Computed values

compound  space group  case  theory  remark  result  expt.
MgNbF₆  C2/m, No. 12  -  r2SCAN and HSE06  -  highest polar longitudinal frequency 696 cm-1  -
F-43m ZnTe(100) on I-42d CdSnP2(100), fit 3  -  -  r2SCAN+rVV10  -  work of separation 1.68 J/m²; shortest distance across 2.32 Å; interface dipole 1.21 eV  -
Sr₂Sb₂O₂Te₃  C2/m, No. 12  -  r2SCAN+SOC  The undoped crystal's own electrons and holes change the coefficient by 10 μV/K or more up to 10¹⁹ per cm³ at 600 K and up to 10¹⁹ at 900 K, and the second set's often at heavier doping and lower temperature too. Those values hang on the gap, and on giving electrons and holes the same relaxation time. r2SCAN usually makes a gap too narrow. HSE06 gives these bands a gap of 0.53 eV  undoped conductivity over relaxation time (best conducting, 300 K) 0.0083 ×10¹⁸ per Ω m s; undoped conductivity over relaxation time (best conducting, 600 K) 0.54 ×10¹⁸ per Ω m s; undoped conductivity over relaxation time (best conducting, 900 K) 2.9 ×10¹⁸ per Ω m s; undoped conductivity over relaxation time (second, 300 K) 0.0047 ×10¹⁸ per Ω m s; undoped conductivity over relaxation time (second, 600 K) 0.33 ×10¹⁸ per Ω m s; undoped conductivity over relaxation time (second, 900 K) 1.9 ×10¹⁸ per Ω m s  -
β-strontium imide  -  -  hybrid DFT (HSE06)  -  theoretical least direct gap 3.14 eV  -
Co2P3O10  P21/m  -  r2SCAN+U  -  mean electron effective mass 4.70 electron masses  -
GaSb(100) [F4̄3m]/ZnGa₂Te₄(100) [I4̄] stack  -  -  r2SCAN+rVV10  -  shortest distance across 2.60 Å  -
Fe6Zn2Ga  C2/m  -  DFT (r2SCAN)  elastically unstable  density 7.98 g/cm³  -
Li₈N₂Te  I4₁md, No. 109  S on the N site, defect formation energy minimized over growth conditions  r2SCAN with HSE06 band edges  further charges may be stable  formation energy with Fermi level at valence band top (charge +1) -0.99 eV; formation energy with Fermi level at valence band top (charge 0) 2.37 eV  -
amorphous Co65B25Si10  -  -  DFT (r2SCAN)  a learned potential made the glass  density 7.70 g/cm³  -
kagome-staircase manganese orthovanadate  -  -  r2SCAN+U  -  share of the positive part of the expansion at 300 K that modes with a negative Grüneisen parameter cancel, by r2SCAN+U 1 %; mean linear thermal expansion at 300 K in the full quasi-harmonic approximation by r2SCAN+U 9.1 10⁻⁶/K; thermoelastic relaxation strength at 300 K by r2SCAN+U 8.71 parts per thousand  -
N_Si at the C54-TiSi₂(111)/Si(001) interface  -  1.12×10¹⁴/cm²  hybrid DFT (HSE06)  another sort of site lies lower; a coarse k-mesh; an idealized interface; the same calculation in r2SCAN failed its lab check  shift of the electron barrier (doped less clean) 0.10 eV  -
RhAl₆  Cmcm, No. 63  -  DFT (r2SCAN)  -  plasma frequency 4.76 eV; rms Fermi velocity 6.08 ×10⁵ m/s; resistivity times mean free path 14.5 ×10⁻¹⁶ Ω m²; lowest plasma frequency 4.29 eV; highest plasma frequency 5.51 eV; resistivity times mean free path along best axis 11.1 ×10⁻¹⁶ Ω m²  -
lithium strontium orthosilicate (Li₂SrSiO₄)  I4̄2m, No. 121  -  r2SCAN+U ΔSCF, scaled to measurement  -  estimated energy of Ce³⁺'s lowest 4f-5d absorption 3.51 eV  -
Cu₂HgSiTe₃S  Cm, No. 8  p-type carriers  r2SCAN+SOC  The undoped crystal's own electrons and holes change the coefficient by 10 μV/K or more up to 10¹⁸ per cm³ at 300 K, up to 10¹⁹ at 600 K and up to 10²⁰ at 900 K, and the second set's often at heavier doping and lower temperature too. Those values, of which some even have their sign reversed, hang on the gap, and on giving electrons and holes the same relaxation time. r2SCAN usually makes a gap too narrow. HSE06 gives these bands a gap of 0.70 eV  highest power factor over relaxation time (with a coefficient of at least 100 microvolt per K, 300 K) 3.9 ×10¹⁰ W/(m K² s); highest power factor over relaxation time (with a coefficient of at least 100 microvolt per K, 600 K) 26 ×10¹⁰ W/(m K² s)  -
beryllium oxide (BeO)  P4₂/mnm, No. 136  Cu on the Be site  r2SCAN with HSE06 band edges  further charges may be stable  zero phonon line (electron capture at charge 0) 5.00 eV; relaxation energy (electron capture at charge 0) 1.15 eV; mean phonon energy (electron capture at charge 0) 109 meV; lower bound on the Huang Rhys factor (electron capture at charge 0) 10.5; classical barrier to nonradiative capture (electron capture at charge 0) 3.22 eV; emission peak if radiative (electron capture at charge 0) 3.85 eV  -
Y₄In₃Al(AsO₄)₈  I4̄2m, No. 121  -  B3LYP  -  theoretical band gap with spin-orbit coupling 4.61 eV; density 4.98 g/cm³; energy above competing phases 92 meV/atom  -
C5H3CuIN3S  P21/c  -  r2SCAN+rVV10  -  elastic constant (C46) -5.2 GPa  -
Ti3Se  Cmcm  -  DFT (r2SCAN)  -  resistivity rise at 300 K 0.38 % per K; resistivity at 77 K 11 μΩ cm; resistivity of 8nm wire along best of three axes at 300 K 110 μΩ cm; current weighted mean free path at 300 K 3.0 nm; Drude lifetime at 300 K 11 fs; electronic thermal conductivity by Wiedemann Franz at 300 K 8.4 W/(m K)  -
K₂CuSnCl₅  Cmc2₁, No. 36  -  r2SCAN+rVV10  -  electrons per atom (filled shells, Sn 5p) 1.4; electrons per atom (filled shells, Cl 3p) 5.6; band centre from the valence band top (filled shells, Cl 3p) -3.88 eV  -
Ca₄As₃  Pbam, No. 55  -  r2SCAN+rVV10  -  elastic constant (C44) 30.8 GPa; elastic constant (C55) 33.3 GPa; elastic constant (C66) 33.4 GPa  -
Pb₂SbI  R3̄m, No. 166  -  r2SCAN+rVV10 shifted to the HSE06 gap  -  refractive index at long wavelengths 4.66; electronic permittivity 21.7; refractive index at 589 nm 5.36; birefringence at long wavelengths 0.835; birefringence at 589 nm 0.365; onset of direct absorption at 1 per μm 0.62 eV  -
IrZn₁₅  P6̄m2, No. 187  -  DFT (r2SCAN)  -  unscreened plasma energy of free electrons 5.86 eV; lowest plasmon 14.11 eV; plasmonic quality −ε1/ε2 at 633 nm 0.26; sunlight absorbed by an opaque piece 29 %; daylight through a 10 nm film 14 %; width of hyperbolic range 0.00 eV  -
NaLiIrF₆  P3̄1c, No. 163  -  DFT (r2SCAN)  -  other spins edge below the valence band top 0.28 eV; other spins edge above the conduction band bottom 2.79 eV  -
Pr₂BiN  P4/nmm, No. 129  -  r2SCAN+SOC  The undoped crystal's own electrons and holes change the coefficient by 10 μV/K or more up to 10²⁰ per cm³ at 300 K, up to 10²¹ at 600 K and up to 10²¹ at 900 K, and the second set's often at heavier doping and lower temperature too. Those values, of which some even have their sign reversed, hang on the overlap, and on giving electrons and holes the same relaxation time. r2SCAN can close a real gap. In the DFT code and without spin-orbit coupling, HSE06 gives these bands no gap  undoped Seebeck coefficient (300 K) 7 μV/K; undoped Seebeck coefficient (600 K) 1 μV/K; undoped Seebeck coefficient (900 K) -6 μV/K  -
RhPdAl  I4mm  -  DFT (r2SCAN)  -  plasma frequency 6.11 eV; rms Fermi velocity 6.52 ×10⁵ m/s; resistivity times mean free path 8.78 ×10⁻¹⁶ Ω m²; lowest plasma frequency 5.64 eV; highest plasma frequency 6.32 eV; resistivity times mean free path along best axis 8.24 ×10⁻¹⁶ Ω m²  -
TbBi₂O₄Cl  P4/mmm, No. 123  -  DFT (r2SCAN)  -  mean longitudinal polar phonon 47 meV  -
Cd₃(SeO₃)₂(SeO₄)  P2₁, No. 4  -  DFT (r2SCAN)  -  mean Bader charge (Cd) 1.42 e; mean Bader charge (Se) 2.39 e; mean Bader charge (O) -1.15 e  -
vacancy-ordered double perovskite Rb2PdBr6  Fm-3m  -  r2SCAN+rVV10  -  energy above hull 0.0 meV/atom; cohesive energy 2.82 eV/atom; density 4.59 g/cm³  -
Ta3AlC2  P63/mmc  -  DFT (r2SCAN)  -  volume 13.2 Å³ per atom  volume = 13.18 Å³/atom (293 K, diffraction)
MoB(001) [I4₁/amd]/BN(100) [F4̄3m] stack  -  -  r2SCAN+rVV10  this method failed a lab check: work of separation  work of separation 3.49 J/m²  -
Cu₂HfS₂Se  C2/m, No. 12  -  DFT-PBEsol  -  volume 19.2 Å³ per atom  -
CdS  P63mc  S on Cd's site, site 2b at 1/3 2/3 0.17  r2SCAN+rVV10 with HSE06 band edges  -  zero phonon line (electron capture at charge +1) 1.39 eV; relaxation energy (electron capture at charge +1) 0.56 eV; mean phonon energy (electron capture at charge +1) 22 meV; lower bound on the Huang Rhys factor (electron capture at charge +1) 25.8; classical barrier to nonradiative capture (electron capture at charge +1) 0.31 eV; emission peak if radiative (electron capture at charge +1) 0.84 eV  -